First-principles data

compound & space group & theory & volume [Å³ per atom] & measured \\
\hline
Li2CaSiO4 & I-42m & PBEsol & 10.2 & volume = 10.33 Å³/atom (diffraction) \\